DFT results

CrGaSe3 (space group Pnma); DFT-r2SCAN; root-mean-square displacement of Ga along one axis at 298 K: 0.106 Å; root-mean-square displacement of Cr along one axis at 298 K: 0.091 Å; root-mean-square displacement of Se along one axis at 298 K: 0.100 Å
Ni9Cr2W (space group P4/mmm); DFT-r2SCAN; main component Vzz of the EFG tensor at Cr: -0.55 ×10²¹ V/m²; electric field gradient asymmetry η at the chromium nucleus: 0.00; Cr quadrupolar coupling constant CQ (absolute value): 2.00 MHz; max. NQR freq. (Cr): 1.00 MHz
OsCr2TlO8 (space group Cmmm); r²SCAN+U; Drude plasma frequency: 1.14 eV; root-mean-square Fermi velocity: 1.33 ×10⁵ m/s; product of electrical resistivity ρ and carrier mean free path λ: 55.7 ×10⁻¹⁶ Ω m²; minimum unscreened plasma frequency: 0.85 eV; largest principal plasma frequency: 1.28 eV; ρ × λ (best axis): 45.7 ×10⁻¹⁶ Ω m²
MnHgLi2Cl6 (space group R3); r²SCAN+U; CBM effective mass: 0.74 mₑ
VAgCaO4 (space group P2_1/m); DFT-HSE06; computed minimum direct band gap: 4.42 eV; computed Eg^SOC: 4.30 eV
Ge3O4 (space group P4_2/mbc), sulfur at the oxygen position, 8g site at (0.33, 0.83, 0.25), under growth conditions most favorable to the defect; r²SCAN with HSE06 band edges (remark: further charges may be stable); energy of formation for net charge 0 with the electron chemical potential at the VBM: 1.30 eV; energy of formation for net charge -2 with the electron chemical potential at the VBM: 6.97 eV
Ac2GeMoO8 (space group I-4); DFT-r2SCAN; electron eff. mass (ab plane): 3.4 mₑ; me*[001]: 47 mₑ
chalcopyrite zinc germanium arsenide (space group I-42d); DFT-HSE06; computed band gap: 1.02 eV; vs observed: band gap = 1.15 eV
Rb3(AsF6)Cl2 (space group C2/m); DFT-r2SCAN; electron DOS effective mass: 1.0 mₑ; effective DOS Nc (T = 300 K): 2.5e+19 per cm³; ΔE to next CB: 1.61 eV; effective hole mass: 6.2 mₑ; DOS effective mass m*_DOS (holes): 5.8 mₑ; hole effective density of states (Nv) at room temperature: 3.5e+20 per cm³
α-alumina, pair made of yttrium at the aluminum position and hafnium at the aluminum position; DFT-HSE06; net spin magnetic moment ms at defect charge +1: 0 μ_B; net spin magnetic moment ms at defect charge 0: 1 μ_B; net spin magnetic moment ms at defect charge -1: 0 μ_B
Bi2O5S (space group P1); DFT-r2SCAN (remark: signs depend on the cell's orientation); linear EO (Pockels) coefficient r13: 3.29 pm/V; linear EO (Pockels) coefficient r53: -2.46 pm/V; linear EO (Pockels) coefficient r12: 2.34 pm/V; linear EO (Pockels) coefficient r62: -2.24 pm/V; linear EO (Pockels) coefficient r32: 1.98 pm/V; linear EO (Pockels) coefficient r33: -1.56 pm/V
Ba3SrO8 (space group Imm2); DFT-PBEsol; density: 4.469 g cm⁻³; mean nearest-neighbour (NN) spacing: 1.840 Å; unit-cell edge length a: 5.774 Å; cell parameter along the b axis: 10.19 Å; average distance between Sr and its 8 nearest neighbours: 2.573 Å; average distance between Ba and its 8 nearest neighbours: 2.662 Å
AlRuCoSi (space group Pmmm); DFT-r2SCAN (remark: metallic, and in good metals electrons carry most of the heat); bulk modulus divided by modulus of rigidity: 1.73; longitudinal wave velocity: 7.42 km/s; shear-wave speed cs: 4.24 km/s; average elastic wave velocity vm: 4.72 km/s; characteristic Debye temperature Θ: 617 K; minimum lattice thermal conductivity κ_min: 1.7 W/m·K
Rh3SrSi2 (space group P6/mmm); DFT-r2SCAN; bulk resistivity times mean free path along the axis where the product is largest: 36.9 ×10⁻¹⁶ Ω m²
Ta2VFe5B2 (space group P4/mbm); DFT-r2SCAN; net spin moment: 0.03 Bohr magnetons per atom
MoTiSi2 (space group C2/m); DFT-HSE06; near-Fermi-level density of states (DOS, window half-width ≈ 0.2 eV): 0.485 states/eV per atom; mean carrier speed at the Fermi energy: 5.729 10⁵ m/s